Simulation summary

| Crystal | Space group | Case | measured | Functional | Remark | Result |
|---|---|---|---|---|---|---|
| orthorhombic In1 Ir1 O8 Sc2 | Cmmm | - | - | r²SCAN | - | bulk resistivity times mean free path along the axis where the product is largest 214 ×10⁻¹⁶ Ω m²; spin polarization of the current 99 % |
| MnFe3 | I4/mmm | - | - | r²SCAN | - | stiffness coefficient c$_{11}$ 192 GPa; stiffness coefficient c$_{12}$ 111 GPa; stiffness coefficient c$_{13}$ 139 GPa; stiffness coefficient c$_{33}$ 159 GPa; stiffness coefficient c$_{44}$ 128 GPa; stiffness coefficient c$_{66}$ 89.3 GPa |
| BaIrZnIn2 | P4/mmm | - | - | r²SCAN | - | avg. Im ε$_{inter}$ for λ from 800 to 2500 nm 7.2 |
| monoclinic Cu1 Li1 O2 | C2/m | temperature: 300 | - | r2SCAN+U | - | lattice thermal conductivity along the most conductive direction at 300 K (BTE, r2SCAN+U) 33.19 W/mK; average lattice thermal conductivity of the isotopically pure crystal at 300 K (BTE, r2SCAN+U) 15.71 W/mK; four-phonon scattering fraction for heat-carrying modes at 300 K from the Boltzmann transport equation with r2SCAN+U 15.1 %; phonon mean free path at 50% cumulative lattice thermal conductivity at 300 K (BTE, r2SCAN+U) 16.0 nm; a-axis lattice thermal conductivity κ$_{lat}$ at 300 K (r2SCAN+U, phonon BTE) 6.15 W/mK; r2SCAN+U phonon thermal conductivity in the b direction at 300 K from the Boltzmann transport equation 33.19 W/mK |
| trigonal Ag2 Au1 Pt3 | P$\bar{3}$m1 | - | - | r²SCAN | - | interband ε$_2$ at 0.5 eV 39; interband ε$_2$ at 0.75 eV 39; interband ε$_2$ at 1 eV 32; interband ε$_2$ at 1.25 eV 24; interband ε$_2$ at 1.5 eV 19; interband ε$_2$ at 2 eV 15 |
| hexagonal O19 Ta7 Y1 | P$\bar{6}$c2 | (0001) in-plane biaxial strain of +0.5% | - | PET-OMAD-S+D3(BJ) (machine-learned potential) | - | V/N 12.2 Å^3/atom |
| monoclinic In1 Nb1 O4 | C2/m | conduction electrons | - | r2SCAN with spin–orbit coupling | - | Seebeck coefficient α for a doping density of 1e+18/cm³ at 600 K -780 μV/K; Seebeck coefficient α for a doping density of 1e+19/cm³ at 600 K -582 μV/K; Seebeck coefficient α for a doping density of 1e+20/cm³ at 600 K -383 μV/K; Seebeck coefficient α for a doping density of 1e+21/cm³ at 600 K -184 μV/K |
| monoclinic Ca1 Ge1 O5 Zr1 | C2/c | - | - | r²SCAN | - | energy separation between the two highest valence bands 0.06 eV |
| alpha-Fe2O3 | R-3c | - | - | r2SCAN+U | - | shortest Fe–O bond length 1.95 angstrom |
| monoclinic Ag3 O4 Ta1 | C2/c | - | - | r²SCAN | - | V/N 15.5 Å^3/atom |
| monoclinic Fe1 P1 V1 | P2$_1$/m | - | - | HSE06 | - | calculated VBM–CBM gap 0.00 eV |
| CaF$_2$ (111) (Fm$\bar{3}$m)/Ti (0001) (P6$_3$/mmc) | - | - | - | r2SCAN+rVV10 | an idealized interface; this method failed its lab check | relaxed-ion inverse interface capacitance -3.7 m²/F; interface contribution to EOT (relaxed ions) -1.3 angstrom |
| corundum-type V$_2$O$_3$ | R$\bar{3}$c | - | volume 9.86 Å³/atom (diffraction) | r2SCANh | - | V/N 10.0 Å^3/atom |
| tetragonal Al4 Ba2 Ge3 In1 | P$\bar{4}$m2 | - | - | r²SCAN | - | average Bader volume per Ba atom 26.7 Å3; average Bader volume per In atom 29.6 Å3; average Bader volume per Al atom 15.1 Å3; average Bader volume per Ge atom 32.2 Å3 |
| cubic Cs1 N4 Rb1 V2 | F$\bar{4}$3m | - | - | HSE06 | - | formation energy from the elements -0.84 eV atom⁻¹ |
| monoclinic B8 Mn1 Re7 | Cm | keeping the MnFe$_7$B$_8$ lattice | - | r²SCAN | - | N(E) within ~0.4 eV of E$_F$ 0.403 states/eV per atom |